crystal & symmetry & system & theory & Sommerfeld parameter γ [mJ/(mol K²)] & observed \\
\hline
Hf2V3Mo2 & #12 & - & PBEsol+DMFT & 33.285 & - \\
Sr2NiO3Br & #129 & - & PBEsol+DMFT & 33.642 & - \\
CaCoNiGe2 & I-4m2 & (100) surface, 5.9 Å film & PBEsol+DMFT & 18.510 & - \\
Ni2CoAl4 & P4/mmm & - & PBEsol+DMFT & 15.456 & - \\
Ti2Co3Al & #123 & - & PBEsol+DMFT & 28.704 & - \\
NiIn6 & #123 & - & PBEsol+DMFT & 7.833 & - \\
CsFe2SbP & #63 & - & PBEsol+DMFT & 33.045 & - \\
Ti3PbO & Cmcm & - & PBEsol+DMFT & 14.920 & - \\
RhCoZnSn & #216 & (110) facet, 6.4 Å thin film & PBEsol+DMFT & 21.560 & - \\
ordered Zr0.5Ti0.5C & #164 & - & PBEsol+DMFT & 0.784 & - \\
Ta4Rh & I4/m & (110) surface, 5.0 Å film & PBEsol+DMFT & 15.485 & - \\
LaPd2Pt2Ag & #44 & - & PBEsol+DMFT & 14.418 & - \\
Lu4Co2Sn5 & #12 & - & PBEsol+DMFT & 20.72 & - \\
Ni7Li3 & #12 & - & PBEsol+DMFT & 80.03 & - \\
CaRuFeGe2 & I-4m2 & - & PBEsol+DMFT & 39.065 & - \\
MoWO5 & #107 & - & PBEsol+DMFT & 8.603 & - \\
fcc molybdenum (Mo) & - & - & PBEsol+DMFT & 3.306 & Mo (Im-3m): Sommerfeld coefficient 1.83 mJ/(mol K²) \\
V4SnO2Se & #187 & - & PBEsol+DMFT & 9.512 & - \\
Sc7Fe2Te2 & #44 & - & PBEsol+DMFT & 36.19 & - \\
Ti2Nb2Ge3 & #166 & - & PBEsol+DMFT & 5.936 & - \\
TaCoNi & #107 & - & PBEsol+DMFT & 8.571 & - \\
Ni7Ge & P-6m2 & +1.2% biaxial strain in the (0001) plane & PBEsol+DMFT & 99.04 & - \\
NiIn4 & #88 & - & PBEsol+DMFT & 5.640 & - \\
Rh2ZnGa & #123 & - & PBEsol+DMFT & 3.040 & - \\
NiTe2 & P63/mmc & - & PBEsol+DMFT & 4.542 & NiTe2 (P-3m1): Sommerfeld coefficient 4.59 mJ/(mol K²) (from the low-temperature heat capacity, on a single crystal) \\
Ca2MgCo2 & #71 & - & PBEsol+DMFT & 41.570 & - \\
TaTiW4 & #12 & -0.8% axial strain in the [010] direction & PBEsol+DMFT & 9.330 & - \\
B2 nickel monoaluminide (NiAl) & - & - & PBEsol+DMFT & 1.988 & - \\
CuSiS2Se & C2/m & +2.4% biaxial strain in the (001) plane & PBEsol+DMFT & 8.660 & - \\
MgScRhPt & #216 & - & PBEsol+DMFT & 4.188 & - \\
Ni2N & Pnnm & - & PBEsol+DMFT & 10.854 & - \\
Fe3Al5 & #123 & (110) facet, 4.1 Å thin film & PBEsol+DMFT & 108.24 & - \\